First-principles data

CoGe2I6 (space group C2/m); r2SCAN+rVV10 (remark: doubtful); harmonic average of the effective mass of holes over crystal directions: 0.560 m0
Gd2S3-type Y2O3; r²SCAN (remark: without LO-TO splitting); highest-frequency Γ mode without LO–TO splitting: 598 1/cm [experimental value: Y2O3 (Ia-3): highest zone-centre phonon = 592 cm⁻¹ (powder, Raman)]
MgTa2S4 (space group Imm2), holes; r2SCAN + SOC (remark: The undoped crystal's own electrons and holes change the coefficient by 10 μV/K or more up to 10¹⁸ per cm³ at 300 K, up to 10¹⁹ at 600 K and up to 10²⁰ at 900 K, and the second set's often at heavier doping and lower temperature too. Those values, of which some even have their sign reversed, hang on the gap, and on giving electrons and holes the same relaxation time. r2SCAN usually makes a gap too narrow. HSE06 gives these bands a gap of 0.48 eV); S at carrier concentration 1e+18 cm⁻³ and T = 300 K: 394 μV K⁻¹; S at carrier concentration 1e+19 cm⁻³ and T = 300 K: 235 μV K⁻¹; S at carrier concentration 1e+20 cm⁻³ and T = 300 K: 84 μV K⁻¹; S at carrier concentration 1e+21 cm⁻³ and T = 300 K: 32 μV K⁻¹
TlRhO2 (space group #11); r2SCAN+rVV10 shifted to the HSE06 gap; calculated absorption onset relative to the band gap: 0.45 eV; direct-transition absorption onset at α = 10 × 10⁴ cm⁻¹: 1.87 eV; absorption coefficient at 589 nm from direct transitions: 21 per μm; ideal solar cell efficiency for a 0.5 μm thick absorber with direct absorption only: 18.9 %
MgTiCu4Ga2 (space group #123); r²SCAN (remark: metallic, and in good metals electrons carry most of the heat); K/G: 2.73; compressional wave velocity: 5.07 km s⁻¹; S-wave velocity VS: 2.52 km s⁻¹; average sound velocity: 2.82 km s⁻¹; TD: 353 K; glass limit of κ_lat: 0.99 W m-1 K-1
Ruddlesden-Popper Ba2ZrO4, Ba 3d5/2 level; HSE06; core-level binding energy referenced to the VBM: 773.38 eV
Th3Pd5-type Er3Si5; r²SCAN; K0: 86 GPa
KB4O6F (space group Cc); r²SCAN; me* (DOS): 0.64 m0; conduction-band effective DOS at 300 K: 1.3e+19 cm⁻³; E_CB2 − E_CB1: 0.97 eV; valence-band hole effective mass: 9.0 m0; hole DOS mass mdh: 20 m0; Nv at 300 K: 2.2e+21 cm⁻³
YbCu4Al8 (space group I4/mmm); r²SCAN; dν/dP of the highest-wavenumber mode: 6.2 cm-1/GPa; mode Grüneisen parameter of the highest-frequency phonon: 1.73; minimum mode Grüneisen parameter γ_min (ω ≥ 50 cm-1): 1.1; bulk modulus: 110 GPa
Co6PtNi2 (space group #164); AM05 (remark: doubtful: it includes the strain energy of another functional's geometry); formation energy from the elements: 0.05 eV per atom
LaRh2In2 (space group P4/nmm); r²SCAN; colour parameter L*: 81; a* value: -2; CIE b*: 2; C*ab: 3
Sr2PuO5 (space group #15); r2SCAN+U; net spin moment: 0.00 μB per atom
HoAl3Cl12 (space group #151); r2SCAN+rVV10 shifted to the HSE06 gap; RI (long-wavelength limit): 1.63; ion-clamped dielectric constant: 2.66; index of refraction at 589 nm: 1.65; long-wavelength Δn: 0.009; birefringence (λ = 589 nm): 0.010; Vd: 48
As2Se3 (space group #12); HSE06 + SOC; undoped thermopower at 600 K with ∇T along the direction of best electrical conduction: -607 μV K⁻¹; undoped thermopower at 900 K with ∇T along the direction of best electrical conduction: -413 μV K⁻¹; Seebeck coeff. (intrinsic, 2nd most conductive direction, 600 K): -492 μV K⁻¹; Seebeck coeff. (intrinsic, 2nd most conductive direction, 900 K): -306 μV K⁻¹
D019 Zr3Al; r²SCAN; K0: 102 GPa
NiRuIrPt (space group P4mm); r²SCAN; colour parameter L*: 90; a* value: 0.00; CIE b*: 3; C*ab: 3
Mo(111)/Mg4Ta2O9(0001); r2SCAN+rVV10; minimum atom–atom distance between film and substrate: 2.16 Å; interface dipole (ID): 1.90 eV
Cs2Cd(SeO3)2 (space group #166); r²SCAN; EFG tensor eigenvalue Vzz for Se: -33.6 ×10²¹ V/m²; Se-site field-gradient asymmetry parameter: 0.00; EFG tensor eigenvalue Vzz for O: 13.4 ×10²¹ V/m²; O-site field-gradient asymmetry parameter: 0.18; magnitude of e²qQ/h at the O site: 8.28 MHz; maximum oxygen nuclear quadrupole resonance (NQR) frequency: 2.47 MHz
Zn3In2S6 (space group #156); r2SCAN + SOC (remark: The undoped crystal's own electrons and holes change the coefficient by 10 μV/K or more up to 10¹⁹ per cm³ at 600 K and up to 10¹⁹ at 900 K, and the second set's often at heavier doping and lower temperature too. Those values, of which some even have their sign reversed, hang on the gap, and on giving electrons and holes the same relaxation time. r2SCAN usually makes a gap too narrow. HSE06 gives these bands a gap of 0.74 eV); relaxation-time-normalized electrical conductivity of the undoped crystal parallel to the a axis at 300 K: 0.0033 ×10¹⁸ per Ω m s; relaxation-time-normalized electrical conductivity of the undoped crystal parallel to the a axis at 600 K: 0.18 ×10¹⁸ per Ω m s; relaxation-time-normalized electrical conductivity of the undoped crystal parallel to the a axis at 900 K: 0.79 ×10¹⁸ per Ω m s
Mg0.5Tb0.5S (space group Fm-3m), random alloy; r²SCAN; formation energy from the elements: -1.90 eV per atom
Bi6Zr9Te16 (space group #2); r2SCAN+rVV10; average surface energy of the equilibrium crystal shape: 0.33 J/m2; fractional area of the dominant set of symmetry-equivalent faces on the Wulff polyhedron: 54 %; flatness of the Wulff polyhedron: 2.79; elongation of the crystal's equilibrium form: 1.01; particle sphericity from the Wulff construction: 0.74; ΔEf (5 nm particle): -0.725 eV per atom
RuH (space group Fm-3m), Fe substituting for Ru, 1 in 16; PBEsol+DMFT; largest screened d-shell local moment in the paramagnetic phase: 1.478 Bohr magnetons; maximum equal-time d-shell moment: 2.247 Bohr magnetons
Cd5HgS3Te2Se (space group #8); optPBE-vdW (remark: doubtful: it includes the strain energy of another functional's geometry); E_mix (ref. Cd5HgS3Te3 and Cd5HgS3Se3, both Cm): -4.299 meV/atom
Tm3B5O12 (space group Pmna), interstitial O; HSE06 (remark: 4f levels left out); double acceptor level (−/2−) above Ev: 4.01 eV; double acceptor level (−/2−) below Ec: 3.16 eV